DFT results

DFT-r2SCAN predicts that ErSF (space group P4/nmm, no. 129) has a m$_e$* (DOS) of 0.43 m₀, a N$_c$ at 300 K of 7e+18 per cm³, an energy offset of the second conduction band from the first of 1.63 eV, an effective mass of a hole (m*$_h$) of 0.67 m₀, a DOS effective mass m*$_{DOS}$ (holes) of 1.8 m₀ and an effective density of states for holes at T = 300 K of 6.2e+19 per cm³.
r2SCAN shifted to the HSE06 gap gives Ag$_6$TeS$_2$ (space group C2/c, no. 15) a calculated absorption onset relative to the band gap of 0.24 eV, an absorption threshold for vertical transitions at α = 10 μm⁻¹ of 2.00 eV, a direct contribution to the absorption coefficient at 589 nm of 17 per μm and a photovoltaic efficiency limit of a 0.5 μm film from direct optical transitions of 23.9 %.
DFT-r2SCAN gives Sc$_2$MnRu$_5$B$_2$ (space group P4/mbm, no. 127) an unscreened plasma frequency of 3.60 eV, a root mean square (RMS) electron velocity on the Fermi surface of 3.24 ×10⁵ m/s, a figure of merit ρ$_{0λ}$ of 13.9 ×10⁻¹⁶ Ω m², a lowest free-carrier plasma energy of 2.65 eV, a max. plasma freq. of 4.99 eV and a best-axis ρλ of 8.05 ×10⁻¹⁶ Ω m².
r2SCAN with HSE06 band edges gives the Mg$_{\mathrm{Y}}$ defect in Y$_6$TeO$_{12}$ (space group R$\bar{3}$, no. 148) a luminescence band width at 300 K for capture of an electron by the defect with charge 0 of 0.73 eV.
r2SCAN+rVV10 predicts that BaLa$_2$Te$_3$ (space group Immm, no. 71) has an interband ε$_2$ at 3 eV of 2.0 and an interband ε$_2$ at 5 eV of 8.0.
DFT-r2SCAN gives Fe3Co4Zn (space group P4/mmm) a reflectance at 450 nm of 55 %, a reflectance at 550 nm of 57 %, a reflectance at 633 nm of 59 % and a reflectance at 650 nm of 59 %.
DFT-HSE06 predicts that Eu$_3$In$_2$O$_7$ (space group Cmc2$_1$, no. 36) has a calculated band gap of 0.00 eV.
r2SCAN+U gives BiCu$_3$Co$_4$O$_{12}$ (space group Im$\bar{3}$, no. 204) (remark: One compound that might be among its lowest competing phases, Cu5Co19O32 (structure by analogy, space group R3m, with 56 atoms in its primitive cell), went uncalculated, so the energy above the hull may be too low) an E$_{hull}$ of 35 meV per atom.
r2SCAN+U gives Cu$_2$FeCrO$_4$ (space group P$\bar{3}$m1, no. 164) a number of electrons in occupied 2p states per O atom of 5.1 and an O 2p-band center vs. VBM (occupied states) of -4.71 eV.
PET-MAD-S 1.6 (machine-learned potential) gives B$_3$PAsSb (space group P3m1, no. 156) (-2.25% biaxial strain in the (0001) plane, other dimensions held) an elastic strain energy of 17.28 meV per atom and a ⟨σ$_∥$⟩ (tension positive) of -8.992 GPa.
r2SCAN+rVV10 gives 1L PdSe$_2$/TaC(100) (remark: the sheet didn't stay whole) an ideal work of separation (unrelaxed) of 1.35 J m⁻², an interfacial spacing of 2.71 angstrom, a WF of the contact of 3.68 eV and a sheet-induced vacuum level shift of 1.11 eV.
r2SCAN with the coupling to phonons gives LaAuTl$_2$ (space group I4/mmm, no. 139) a γ (r2SCAN) of 9.43 mJ/(mol K²).
DFT-r2SCAN gives LiTl(CO$_3$)$_2$ (space group R$\bar{3}$, no. 148) an E$_f$ of -1.47 eV/atom.
DFT-HSE06 gives Zr$_6$AlGa$_2$N$_3$ (space group C2/m, no. 12) a density of states within about 0.4 eV of the Fermi energy of 0.301 states/eV per atom, a Hill shear modulus of 89.06 GPa, an E$_{VRH}$ of 223.5 GPa, a highest zone-center phonon frequency of the computed cell of 531.2 cm^-1, a ΔH$_{mix}$ relative to Zr$_2$GaN (R$\bar{3}$m) and Zr$_2$AlN (R$\bar{3}$m) of 2.638 meV per atom and a VRH Poisson's ratio of 0.255.
r2SCAN+U+rVV10 predicts that WSF$_4$ (space group Pca2$_1$, no. 29) has an effective mass of electrons of 14.00 m₀.
r2SCAN+rVV10 predicts that PbCdSn2Br8 (space group P2/m) has an E$_{hull}$ of 57 meV per atom, a cohesive energy of the solid of 2.82 eV/atom, a mass density of 4.97 g cm⁻³ and a heat of formation with spin-orbit effects included of -0.854 eV/atom.
DFT-r2SCAN gives Ca$_2$La$_3$Pd$_4$ (space group P2$_1$/c, no. 14) a number of electrons in occupied 5d states per La atom of 2.3, a mean energy of the filled lanthanum 5d states measured from the Fermi level of -2.11 eV, a number of electrons in occupied 4f states per La atom of 0.2, a mean energy of the filled lanthanum 4f states measured from the Fermi level of -2.37 eV, a number of electrons in occupied 4d states per Pd atom of 9.3 and a mean energy of the filled palladium 4d states measured from the Fermi level of -3.28 eV.
DFT-HSE06 predicts that BaCaN$_4$ (space group C2, no. 5) has a clamped-ion dielectric permittivity ε(∞) of 8.47, an index of refraction of 2.91, an optical anisotropy Δn of 0.692, a reflectance R (hν < E$_g$) of 0.239 and a clamped-ion polarisability of 16.0 Å³ per formula unit.
DFT-PBEsol predicts that Hg3ZnSe2Te2 (space group P3m1) has an incompressibility of 48 GPa.
r2SCAN+rVV10 with HSE06 band edges predicts that the Va$_{\mathrm{S}}$ defect in Ag$_3$SbSe$_2$S$_2$ (space group C2, no. 5) (in the growth that favours it most) (remark: further charges may be stable) has a charge-state 0 formation energy (E$_F$ at the VB maximum) of 0.65 eV.
DFT-r2SCAN predicts that CaNiRuP$_2$ (space group I$\bar{4}$m2, no. 119) has a volume dependence of the magnetic moment, ∂ln m/∂ln V of 3.74 and a hydrostatic bulk modulus of 103 GPa.
r2SCAN+rVV10 shifted to the HSE06 gap gives C$_{11}$H$_{16}$Cl$_2$N$_2$O$_2$Zn (space group P$\bar{1}$, no. 2) an absorption threshold for vertical transitions at α = 1 μm⁻¹ of 3.52 eV, a calculated absorption onset relative to the band gap of 0.02 eV, an absorption threshold for vertical transitions at α = 10 μm⁻¹ of 3.53 eV, a direct contribution to the absorption coefficient at 589 nm of 0.00 per μm and a photovoltaic efficiency limit of a 0.5 μm film from direct optical transitions of 1.1 %.
DFT-r2SCAN gives V$_4$CrGa$_4$ (space group I4/mmm, no. 139) an incompressibility of 134 GPa.
r2SCAN+rVV10 predicts that GdErO$_2$Br$_2$ (space group P4mm, no. 99) has an energy separation to the next valence band of the same spin of 0.04 eV.
DFT-r2SCAN gives YPt$_2$Ga (space group P6$_3$/mmc, no. 194) a ρλ along the worst axis of 15.5 ×10⁻¹⁶ Ω m².
r2SCAN+rVV10 with HSE06 band edges predicts that the Fm$\bar{3}$m Na$_2$S(111)/R$\bar{3}$c Al$_2$O$_3$(01$\bar{1}$2) heterointerface, lattice match 2 has a band offset VBM(Na$_2$S) − VBM(Al$_2$O$_3$) of 1.98 eV and a band offset CBM(Na$_2$S) − CBM(Al$_2$O$_3$) of -2.63 eV.
DFT-r2SCAN gives Zr$_4$WN$_4$ (space group I4/m, no. 87) a shear modulus G of 151 GPa and an E of 378 GPa.
r2SCAN+U predicts that VOF (vanadium(III) oxyfluoride) (space group Pmn2$_1$, no. 31) has a net magnetization of 0.67 Bohr magnetons per atom.
r2SCAN+rVV10 with HSE06 band edges predicts that the La$_{\mathrm{Ca}}$ defect in Ca$_3$In$_2$As$_4$ (space group Pnnm, no. 58) (site 4g at 0.28 0.2 0, in the growth that favours it most) has a defect formation energy E^f for a mid-gap Fermi level of 0.52 eV.
SCAN0 gives Ca3SiO (space group Pm-3m) a calculated band gap of 1.16 eV. When Ca3SiO (Pnma) is measured, the band gap is 0.87 eV (powder, diffuse reflectance).
AMSET without the carriers' screening of phonons (r2SCAN's bands fitted to HSE06's, with spin-orbit coupling) gives LiGaTeS (space group Pna2$_1$, no. 33) (temperature: 600, bands: hse06, carriers: electrons, doping: 19) an AMSET-calculated electron mobility μ$_e$ at 600 K of 6 cm²/(V s), an AMSET electron mobility along the second-best axis at 600 K of 5 cm²/(V s), a fraction of electron scattering due to polar phonons in the pure crystal at 600 K of 86 %, an electron POP scattering rate at 600 K (undoped crystal) of 251.7 per ps, an electron mobility at n = 10¹⁹ cm⁻³ and 600 K (AMSET) of 5 cm²/(V s) and a σ (AMSET, n$_e$ = 10¹⁹ cm⁻³, T = 600 K) of 8 S/cm.
DFT-r2SCAN predicts that a (100)-oriented surface of BaRhGe$_3$ (space group I4mm, no. 107) (top layer BaRhGe$_3$, then BaRhGe$_3$) has an azimuthally averaged tensile surface stress of 1.3 N/m.